DFT results

compound; space group; lab value; functional; Cp(300 K) from r2SCAN [J/(mol K)]
Na3Dy(BO3)2; P212121; -; r2SCAN, quasi-harmonic to first order, at constant pressure, with the electrons' part, if any; 214
TaOsSb; F-43m; -; r2SCAN, quasi-harmonic to first order, at constant pressure; 71.7
AcTeBr; P4/nmm; -; r2SCAN, quasi-harmonic to first order, at constant pressure, with the electrons' part, if any; 75.3
AlTaO4; C2/m; heat capacity = 97.08 J/(mol K) (polycrystal, 273 K, DSC); r2SCAN, quasi-harmonic to first order, at constant pressure, with the electrons' part, if any; 105.6
K4Au2O; I4/mmm; -; r2SCAN, quasi-harmonic to first order, at constant pressure, with the electrons' part, if any; 174.3
ε-titanium hydride (TiH2); -; heat capacity = 30.12 J/(mol K) (295 K, quoted literature value); r2SCAN, quasi-harmonic to first order, at constant pressure; 29.1
RbLaO2; R-3m; -; r2SCAN, quasi-harmonic to first order, at constant pressure; 92.4
ScCoC2; Amm2; -; r2SCAN, quasi-harmonic to first order, at constant pressure, with the electrons' part, if any; 73.6
zinc-blende MgSe; F-43m; MgSe (rock salt, Fm-3m): heat capacity = 47.98 J/(mol K) (298 K); r2SCAN+rVV10, quasi-harmonic to first order, at constant pressure; 46.0
NaTl-type NaIn; -; -; r2SCAN, quasi-harmonic to first order, at constant pressure, with the electrons' part, if any; 51.2
ErGa3; Pm-3m; -; r2SCAN, quasi-harmonic to first order, at constant pressure, with the electrons' part, if any; 100.8
K2HgSiSe4; I-42m; -; r2SCAN+rVV10, quasi-harmonic to first order, at constant pressure; 194.4